When SrBiO2I in #63 is calculated with r2SCAN, the magnetic moment is 0.00 μB/atom.

When LiBaAs in #187 (0.5 GPa) is calculated with HSE06@PBE, the calculated lowest direct bandgap is 1.231 eV.

We ran HSE06 on Sr(N3)2 in #70 and found that its calculated energy gap is 4.96 eV.

When a (100) slab of Pb2SnSe3 in #71 (thickness t = 4.3 Å) is calculated with r2SCAN+rVV10, the calculated energy gap is 1.62 eV. Experimentally, Pb2SnSe3 (alloy, Fm-3m) has a band gap of 0.1 eV (film, doped, 2 K, infrared Landau-level magneto-spectroscopy).

We ran PBEsol on fluorite-type ScH2 and found that its calculated energy gap is 0.00 eV.

We ran rVV10 on KN3 in #166 (remark: doubtful: it includes the strain energy of another functional's geometry) and found that its formation energy from the elements is -0.16 eV/atom. When KN3 (I4/mcm) is measured, the formation enthalpy is -1.4 kJ/mol (298 K).

We ran LDA on Al2Cu in #164 and found that its volume is 13.9 Å^3/atom. Measurements on Al2Cu (I4/mcm) find a volume of 14.96 Å³/atom (diffraction).

We ran PBEsol on Hf2ZrC2N in #164 (remark: without LO-TO splitting) and found that its highest Γ-point phonon frequency is 643 cm-1.

When ordered SrHf0.5Ti0.5O3 in #38 (strained +3.6% in shear between [001] and [100]) is calculated with LDA (remark: doubtful), the hole conductivity effective mass (directional harmonic mean) is 1.335 m0.

When KLiSe in #129 is calculated with PBEsol, the unit cell dimension a is 4.458 Å, the lattice parameter c is 7.187 Å, the ρ is 2.907 g/cm3, the average nearest-neighbour interatomic distance is 2.855 Å, the shortest K–neighbor distance in the first coordination shell is 3.303 Å and the maximum distance from K to its first-shell neighbors is 3.351 Å. As measured, KLiSe (P4/nmm) has a = 4.517, c = 7.241 Å (Guinier X-ray powder diffraction).

When BP:Be (N_Be = 10^18.2 cm⁻³, T_growth = 1100 °C, anion share = 0.4) is calculated with VASP (PBEsol), the log₁₀(p/cm⁻³) is 18.00, the log₁₀(compensating charge density/cm⁻³) is 12.46 and the dopant supersaturation is -0.564 eV.

We ran rigid-ion Morse (force field) on tetragonal BaTiO3 in P4mm (+1% biaxial strain in the (100) plane, other dimensions held) (remark: doubtful) and found that its ΔE vs. the undeformed cell is 2.772 meV per atom and its mean in-plane stress (negative in compression) is 3.366 GPa.

We ran PBEsol+DMFT at 600 K on MnSiF6 in #148 (double counting: following, kelvin: 600) and found that its DMFT magnetic-ion character of the band-edge states (lesser of the two edge values, 0 if there is no gap or a broad band defines it) is 0.0 % and its mean persistent Mn moment (DMFT) is 4.9 Bohr magnetons.

We ran r2SCAN on Ba3MnS5 in #176 and found that its largest atomic magnetic moment is 4.36 Bohr magnetons, its spontaneous magnetization is 0.00 T and its min(E_non-FM) − EFM is -70 meV per magnetic atom.

We ran r2SCAN on rhombohedral Al4C3 and found that its ρ is 2.98 g/cm3 and its energy relative to the most stable decomposition products is -208 meV per atom. Experimentally, Al4C3 (R-3m) has a density of 2.99 g/cm³ (specific gravity).

We ran PBE on ErCr2B6 in #71 and found that its ρ is 6.82 g/cm3, its energy relative to the most stable decomposition products is 28 meV per atom and its DOS at EF is 0.46 per eV per atom.

When Ta2WIr in #123 is calculated with r2SCAN (remark: doubtful), the average Fermi velocity is 4.648 10⁵ m/s.

We ran PBE on Al (+1% [110] uniaxial strain) and found that its average DOS within approximately ±0.2 eV of the Fermi level is 0.387 states/eV per atom, its average Fermi velocity is 14.91 10⁵ m/s, its Drude plasma energy ħω_p averaged over directions is 12.45 eV and its orientation-averaged ρλ product is 5.005 10⁻¹⁶ Ω m². Measurements on unstrained Al (Fm-3m) find a plasma energy of 14.98 eV and a product of resistivity and mean free path of 7.6 10⁻¹⁶ Ω m² (single crystal, by Fuchs' model, residual resistivity against thickness).

We ran PBEsol on K2Be2AsBi in P-6m2 and found that its calculated lowest direct bandgap is 0.205 eV.

When CsSnF3 in Cmcm is calculated with HSE06, the calculated lowest direct bandgap is 3.41 eV.

When AlTaCN in #156 is calculated with optB86b-vdW, the average DOS within approximately ±0.2 eV of the Fermi level is 0.499 states/eV per atom and the average Fermi velocity is 2.491 10⁵ m/s.

We ran vdW-DF-C09 on Re3MoO12 in P4/mmm and found that its volume is 13.3 Å^3/atom.

We ran r2SCAN on Li11Fe4N8 in #5 (remark: the magnetic order is undecided) and found that its largest atomic magnetic moment is 2.92 Bohr magnetons, its spontaneous magnetization is 0.00 T and its modulus of the electron spin polarization P(EF) is 0.0 %.

We ran PBE on EuCo2Os2B4 in #81 and found that its volume is 11.7 Å^3/atom.